Calculated properties

Task: estimate the r2SCAN+rVV10 result for Ca2NF [#166].
Answer: enthalpy of formation -2.3 eV/atom

Q: What does r²SCAN give for the (11-20) surface of PbCdSeTe [R3m] (8.5 Å film)?
A: The valence band maximum below the vacuum level is 5.1 eV.

Q: What does r²SCAN give for Al3BC3 [P63/mmc]?
A: The magnetic moment is 0.0 Bohr magnetons per atom.

Task: estimate the HSE06 result for hexagonal La2O2S.
Answer: calculated minimum direct band gap 4.45 eV

Q: What does r²SCAN give for tetragonal BaO2 [I4/mmm] (+2.4% biaxial strain in the (001) plane, other dimensions held)?
A: The strain-induced change in total energy is 10.32 meV atom⁻¹ and the avg. in-plane stress (+ = tension) is 4.247 GPa.

Task: estimate the r²SCAN result for Ir2RhPt [P4mm].
Answer: average volume per atom 14 A^3/atom

Q: What does HSE06 give for Ga2Si2O7 [#12]?
A: The calculated minimum direct band gap is 5.74 eV.

Q: What does linear response in r2SCAN give for Hf3Si2 [#127]?
A: The electron-phonon coupling constant λ is 0.40.

Task: estimate the HSE06 result for LuBi(PO4)2 [I-4m2].
Answer: calculated minimum direct band gap 6.27 eV

When KZnP (P63/mmc) is measured, the volume is 24.48 Å³/atom (diffraction).
Q: What does PBEsol give for KZnP [#194]?
A: The average volume per atom is 24 A^3/atom.

Task: estimate the r²SCAN result for Ba2YVO6 [#225].
Answer: bulk modulus B_0 152 GPa

Task: estimate the RPBE result for La2FeVS6 [#225].
Answer: electronic DOS in a window of about ±0.2 eV centered on the Fermi energy 0.890 states/eV per atom, spin polarization ratio near the Fermi energy 14.42 % and maximum local spin moment 2.156 Bohr magnetons

Task: estimate the PBEsol result for 4H-Ag [#194] (initialized in the P63/mmc phase).
Answer: c-axis resistivity scaling figure of merit (ρ_0λ) 8.773 10⁻¹⁶ Ω m²

Q: What does r²SCAN give for PbFeO3 [#221]?
A: The density is 8.95 g/cc, the E_hull (compound itself excluded from the hull) is 69 meV atom⁻¹, the cohesive energy (E_coh) is 4.53 eV/atom and the Fermi-level density of states is 0.14 per eV per atom.

Q: What does LDA give for rocksalt NaCl?
A: The directional harmonic mean hole mass ⟨1/m_h*⟩⁻¹ is 1.159 m₀.

Task: estimate the r²SCAN result for Li4CuSbO5 [#12].
Answer: static dielectric constant 11

Task: estimate the r2SCAN+rVV10 result for Rb2Mn3Te4 [#21].
Answer: density 4.79 g/cc, E_hull (compound itself excluded from the hull) 5 meV atom⁻¹ and cohesive energy (E_coh) 3.36 eV/atom

Task: estimate the PBE result for IrF3 [#167].
Answer: directional harmonic mean hole mass ⟨1/m_h*⟩⁻¹ 2.217 m₀

Task: estimate the r²SCAN result for Li2PtSb [#216].
Answer: density 8.75 g/cc, E_hull (compound itself excluded from the hull) -21 meV atom⁻¹, cohesive energy (E_coh) 3.57 eV/atom and Fermi-level density of states 0.30 per eV per atom

Q: What does r²SCAN give for Na4Tl15Te20 [#79]?
A: The magnetic moment is 0.0 Bohr magnetons per atom.

Q: What does r2SCAN+rVV10 give for KAcSn2O6 [#123]?
A: The calculated band gap E_g is 2.1 eV.

As measured, NaYS2 (R-3m) has a band gap of 4.01 eV (doped, band edge in photoluminescence excitation).
Task: estimate the GW (G0W0 from r2SCAN) result for NaYS2 [R-3m].
Answer: calculated band gap E_g 4.0 eV

Q: What does r2SCAN+rVV10 give for Rb2AgRhI6 [P-3m1]?
A: The density is 5.02 g/cc, the E_hull (compound itself excluded from the hull) is 55 meV atom⁻¹ and the cohesive energy (E_coh) is 2.77 eV/atom.

Q: What does r2SCAN+U give for Ni7O8 [#12] (remark: the magnetic order is undecided)?
A: The largest atomic magnetic moment is 1.66 Bohr magnetons, the volume magnetization μ_0M is 0.16 T, the Fermi-level spin polarization magnitude is 100 % and the energy gain of the FM state over the most stable alternative spin configuration is -71 meV per magnetic atom.